Simulation summary

Crystal, Space group, System, Method, Remark, Result, measured
CsInSnCl6, P312, -, r2SCAN+rVV10, -, calculated least direct gap with spin-orbit coupling 3.35 eV, -
Dy2VO5, "P2_1/c, No. 14", -, r2SCAN+U and HSE06, -, static dielectric constant 15.9, -
δ-TaN, -, -, PBE0, -, formation energy -0.88 eV per atom, TaN (phase not stated): formation enthalpy -58.2 kcal/mol (298 K)
alpha-TiNI, "Pmmn, No. 59", Ti self-interstitial (Ti_{i}), r2SCAN+rVV10 with HSE06 band edges, further charges may be stable, transition level above valence band (+4/+3) 0.46 eV; transition level below conduction band (+4/+3) 0.08 eV; transition level above valence band (+3/+2) 0.50 eV; transition level below conduction band (+3/+2) 0.05 eV; transition level above valence band (+2/+1) 0.52 eV; transition level below conduction band (+2/+1) 0.02 eV, -
ScMg2Au, P4mm, -, r2SCAN meta-GGA, -, calculated band gap with spin-orbit coupling 0.00 eV, -
Na2Mg5(PO4)4, P-1, -, r2SCAN meta-GGA, -, magnetic moment 0.00 μB per atom, -
Mg2Zn3Se2O3, "P1, No. 1", -, MACE-MPA-0 (machine-learned potential), -, shear modulus (Hill average) 27.72 GPa; Young's modulus (Hill average) 74.38 GPa; Poisson's ratio (Hill average) 0.342; longitudinal speed of sound in a polycrystal 5.007 km/s; transverse speed of sound in a polycrystal 2.455 km/s; elastic Debye temperature 323.9 K, -
K2NiF4-type Rb2MgF4, "I4/mmm, No. 139", -, r2SCAN meta-GGA, -, mean on site force constant (Rb) 53 N/m; mean on site force constant (Mg) 182 N/m; mean on site force constant (F) 81 N/m, -
PbVO2(SeO3)F, "Pbca, No. 61", -, BEEF-vdW, -, volume 15.7 Å³ per atom, "volume 14.46 Å³/atom (293 K, diffraction)"
SiSe2, "P2_1/c, No. 14", "Si-on-Se antisite (SiSe), 4e site (0.16, 0.03, 0.2)", DD-RSH-CAM, -, transition level above valence band (+2/+1) 0.33 eV; transition level below conduction band (+2/+1) 3.44 eV; transition level above valence band (+1/0) 0.92 eV; transition level below conduction band (+1/0) 2.85 eV; transition level above valence band (0/-1) 2.71 eV; transition level below conduction band (0/-1) 1.05 eV, -
V2MoRu, P4/mmm, -, r2SCAN meta-GGA, -, width of hyperbolic range 0.00 eV; mean interband ε2 from 800 to 2500 nm 68, -
YbCo4O8, "C2/m, No. 12", -, r2SCAN+U, -, energy above hull 79 meV/atom; density 6.29 g/cm³; formation energy with spin-orbit coupling -1.556 eV/atom, -
Hf3TaC4, "Cmmm, No. 65", -, r2SCAN meta-GGA, -, formation energy -1.02 eV per atom, -
CuCo3(PO4)4, Pm, -, r2SCAN+U shifted to the HSE06 gap, -, refractive index at long wavelengths 2.24; electronic permittivity 5.01; refractive index at 589 nm 2.54; birefringence at long wavelengths 0.510; birefringence at 589 nm 1.052; onset of direct absorption at 1 per μm 1.72 eV, -
La4Au3Ge, "Pmm2, No. 25", -, r2SCAN meta-GGA, -, elastic constant (C44) 26.3 GPa; elastic constant (C55) 7.2 GPa; elastic constant (C66) 31.6 GPa, -
ordered InP0.2As0.8, "I-4, No. 82", -, DFT (PBEsol), -, lowest optical phonon at the zone centre (negative if imaginary) 58.73 cm⁻¹; mean lattice thermal conductivity at 300 K 22.95 W/(m K); lattice thermal conductivity across the c axis at 300 K 22.86 W/(m K); lattice thermal conductivity along the c axis at 300 K 23.15 W/(m K); mean lattice thermal conductivity at 300 K with a single isotope of each element 22.99 W/(m K), "InP0.2As0.8 (alloy, F-43m): thermal conductivity 0.15 W/(cm K), or 15 W/(m K) (polycrystal, 300 K, melt-grown)"
Ge5AsTe4, "I4/mmm, No. 139", -, r2SCAN+rVV10, "metallic, and in good metals electrons carry most of the heat", bulk over shear modulus 2.12; longitudinal sound speed 3.52 km/s; transverse sound speed 1.90 km/s; mean sound speed 2.12 km/s; Debye temperature 216 K; minimum lattice thermal conductivity 0.48 W/(m K), -
Ti3AlC, Pm-3m, "neutral Ti vacancy, Ti-rich", r2SCAN meta-GGA, -, formation energy 2.97 eV, -
Ni7Ga3, "C2/m, No. 12", -, r2SCAN meta-GGA, -, shear modulus 78.7 GPa; Young's modulus 208 GPa; Poisson ratio 0.32; density 9.16 g/cm³; hydrostatic bulk modulus 196 GPa; universal anisotropy index 1.4, -
Cs3TlU2Se6, "C2/m, No. 12", -, r2SCAN+rVV10, -, volume 34.6 Å³ per atom, -
VMoTaO6, "P4_2nm, No. 102", -, r2SCAN meta-GGA, not the ground state, formation energy -2.61 eV per atom, -
Ba6Cu2In, "Immm, No. 71", -, r2SCAN meta-GGA, -, mean Bader charge (Ba) 0.80 e; mean Bader charge (Cu) -1.24 e; mean Bader charge (In) -2.04 e, -
Cu2GaAlSe2S2, P1, -, rMS-RPBEl, -, energy of mixing from Cu2GaAlSe4 and Cu2GaAlS4 in the I-4 structure 5.629 meV/atom, -
Cu3MoO6, Pa-3, -, r2SCAN+U, -, largest atomic moment 0.67 μB; magnetisation 0.00 T; lead of parallel spins over the best other order -21 meV per magnetic atom, -
amorphous Sb30Se46Te24, -, -, r2SCAN+rVV10, a learned potential made the glass; this method failed its lab check; its conductivities tend to be low, Allen-Feldman thermal conductivity (100 K) 0.150 W/(m K); Allen-Feldman thermal conductivity (150 K) 0.158 W/(m K); Allen-Feldman thermal conductivity (200 K) 0.161 W/(m K); Allen-Feldman thermal conductivity (250 K) 0.162 W/(m K); Allen-Feldman thermal conductivity (400 K) 0.164 W/(m K); Allen-Feldman thermal conductivity (500 K) 0.164 W/(m K), -
TiSn2Se6, "C2/m, No. 12", "two-dimensional (2D) nanosheet, 1-layer-thick film", r2SCAN+D3(BJ), -, cleavage energy 0.31 J/m², -
DyMn2Si2, "I4/mmm, No. 139", -, PBEsol+DMFT, -, largest lasting moment of a d shell in the paramagnet 1.790 μB; largest instantaneous moment of a d shell 2.524 μB, -
Ti2Pd3, "C2/m, No. 12", -, r2SCAN meta-GGA, -, field gradient Vzz (Ti) -0.29 ×10²¹ V/m²; field gradient's asymmetry (Ti) 0.19; quadrupole coupling size (Ti) 1.71 MHz; highest NQR line (Ti) 0.365 MHz, -
Cs3KTl2H6, "P-3m1, No. 164", -, r2SCAN+rVV10, -, energy above hull 0.0 meV/atom; cohesive energy 2.06 eV/atom; density 4.80 g/cm³; formation energy with spin-orbit coupling -0.232 eV/atom, -
CsRbBi, "R3m, No. 160", -, r2SCAN+rVV10, -, nearest neighbours (Bi–Bi) 3.11 Å; nearest neighbours (Cs–Bi) 3.65 Å; nearest neighbours (Rb–Bi) 3.70 Å; nearest neighbours (Cs–Cs) 3.81 Å, -
Mg5Pd2, "Ibam, No. 72", -, r2SCAN meta-GGA, -, formation energy -0.44 eV per atom, "Mg5Pd2 (Mg5Pd2 intermetallic, P63/mmc): formation enthalpy -328 kJ/mol (298 K, solution calorimetry in liquid Al)"
rock-salt BaSe, -, conduction electrons, r2SCAN+SOC, -, Seebeck coefficient at 900 K (doping 1e+18 per cm³) -640 μV/K; Seebeck coefficient at 900 K (doping 1e+19 per cm³) -443 μV/K; Seebeck coefficient at 900 K (doping 1e+20 per cm³) -249 μV/K; Seebeck coefficient at 900 K (doping 1e+21 per cm³) -90 μV/K, -